Crystal  Space group  System  Functional  Remark  Result  experimental value
Mg4P6N12Te  I-43m  -  DFT (r2SCAN)  signs depend on the cell's orientation  ions' part of the Pockels coefficient (r41) -0.06 pm/V  -
RbCeSiS4  P21  -  r2SCAN+rVV10  -  nearest neighbours (Si–S) 2.10 Å; nearest neighbours (Ce–S) 2.87 Å; nearest neighbours (Rb–S) 3.35 Å  -
hexagonal AlN (11$\bar{2}$0) on orthorhombic CdP$_2$ (010), lattice match 3  -  -  r2SCAN+rVV10  -  work of separation 0.695 J/m²; shortest distance across 2.39 Å; interface dipole -0.147 eV  -
amorphous Hf2Si2O5N2  -  S on O's site, mean over sites  hybrid DFT (HSE06)  this method failed its lab check in oxides; a learned potential made the glass  transition level above valence band (+2/+1) 1.63 eV; transition level below conduction band (+2/+1) 2.76 eV; transition level above valence band (+1/0) 0.71 eV; transition level below conduction band (+1/0) 3.68 eV  -
manganese(IV) selenite (Mn(SeO$_3$)$_2$)  P2$_1$/c, monoclinic  -  r2SCAN+U and HSE06  -  static permittivity 9.7  -
Bi$_2$CuPd$_8$  C2/m, monoclinic  -  DFT (r2SCAN)  -  mean interband ε2 from 800 to 2500 nm 44  -
Ir$_3$LaPt$_2$  P6/mmm, hexagonal  -  optB88-vdW  -  energy of formation -0.54 eV per atom  -
CuO$_6$Y$_3$  P$\bar{1}$, triclinic  Y self-interstitial  r2SCAN with HSE06 band edges  further charges may be stable  transition level above valence band (+3/+2) 0.74 eV; transition level below conduction band (+3/+2) 1.51 eV; transition level above valence band (+2/+1) 2.14 eV; transition level below conduction band (+2/+1) 0.12 eV  -
CaGa$_2$Mg$_2$N$_4$  Cm, monoclinic  -  r2SCAN shifted to the HSE06 gap  -  onset of direct absorption at 1 per μm 2.90 eV; computed onset above band gap 0.03 eV; onset of direct absorption at 10 per μm 3.80 eV; direct absorption at 589 nm 0.00 per μm; efficiency of an ideal solar cell 0.5 μm thick by direct absorption 5.7 %  -
IrCo2Cu2Al  Imm2  -  vdW-DF  -  density of states within about 0.2 eV of the Fermi level 1.015 states/eV per atom; spin polarisation near the Fermi level -46.28 %; largest spin moment on one atom 1.357 μB  -
AlGaO$_6$Te  P4$_2$nm, tetragonal  -  DFT (r2SCAN)  without LO-TO splitting  top optical phonon 815 cm⁻¹  -
CuAu (101)/rock salt-structured TaC (110) interface  -  -  r2SCAN+rVV10  -  work of separation 3.67 J/m²; work of adhesion (at most twice the metal's surface energy) 2.81 J/m²; contact angle 0 degrees; spacing 2.05 Å  -
Bi$_2$Fe$_2$O$_9$PbTi  Cmm2, orthorhombic  -  r2SCAN+U  -  nearest neighbours (Ti–O) 1.74 Å; nearest neighbours (Fe–O) 1.84 Å; nearest neighbours (Bi–O) 2.25 Å; nearest neighbours (Pb–O) 2.45 Å  -
wurtzite-derived beta-copper(I) gallium oxide  -  -  hybrid DFT (HSE06)  -  computed least direct gap 1.75 eV; computed band gap with spin-orbit coupling 1.54 eV  band gap 1.47 eV (powder, diffuse reflectance absorption edge)
Ru$_3$W  I4/mmm, tetragonal  -  DFT (r2SCAN)  -  interband ε2 (0.5 eV) 124; interband ε2 (0.75 eV) 110; interband ε2 (1 eV) 74; interband ε2 (1.25 eV) 49; interband ε2 (1.5 eV) 52; interband ε2 (2 eV) 36  -
Al$_4$As$_5$Ga  Imm2, orthorhombic  -  GFN1-xTB (tight binding)  -  volume 22.1 Å³ per atom  -
AuF$_5$Na  P$\bar{1}$, triclinic  -  DFT (r2SCAN)  -  mean Bader basin volume (Na) 8.6 Å³; mean Bader basin volume (Au) 15.1 Å³; mean Bader basin volume (F) 15.1 Å³  -
IrPdRu  P3m1, trigonal  -  DFT (r2SCAN)  -  volume 14.2 Å³ per atom  -
MoPd3Pt4  I4/mmm  -  DFT (r2SCAN)  -  resistivity times mean free path along worst axis 13.9 ×10⁻¹⁶ Ω m²; spin polarisation of current 6 %  -
dolomite (calcium magnesium dicarbonate)  -  La dopant on a Ca site, at the defect's most favorable μ limit  r2SCAN with HSE06 band edges  -  formation energy with Fermi level in mid gap 0.70 eV  -
CaO$_8$TeZr$_2$  Cmmm, orthorhombic  -  DFT (r2SCAN)  -  distance to the next valence band 0.50 eV  -
K2ZrTeS2  Cmcm  -  r2SCAN+rVV10  -  mean Bader charge (K) 0.83 e; mean Bader charge (Zr) 2.00 e; mean Bader charge (Te) -1.14 e; mean Bader charge (S) -1.26 e  -
Ag$_2$Ga$_2$S$_3$Se  C2, monoclinic  temperature: 600, bands: hse06, carriers: holes, doping: 19  AMSET without the carriers' screening of phonons (r2SCAN's bands fitted to HSE06's, without spin-orbit coupling)  -  mobility of holes at 600 K by AMSET 7 cm²/(V s); mobility of holes at 600 K by AMSET along the second-best axis 6 cm²/(V s); share of polar phonons in the pure crystal's scattering of holes at 600 K 91 %; rate at which polar phonons scatter holes in the pure crystal at 600 K 203.4 per ps; mobility with 10¹⁹ holes per cm³ at 600 K by AMSET 6 cm²/(V s); conductivity with 10¹⁹ holes per cm³ at 600 K by AMSET 9 S/cm  -
WC-type chromium monocarbide  -  -  phonons alone in r2SCAN, at 300 K  -  mean free path of electrons at 300 K in r2SCAN, with any correction for spin-orbit coupling 12.1 nm; phonon-limited resistivity at 300 K 13.01 μΩ cm  -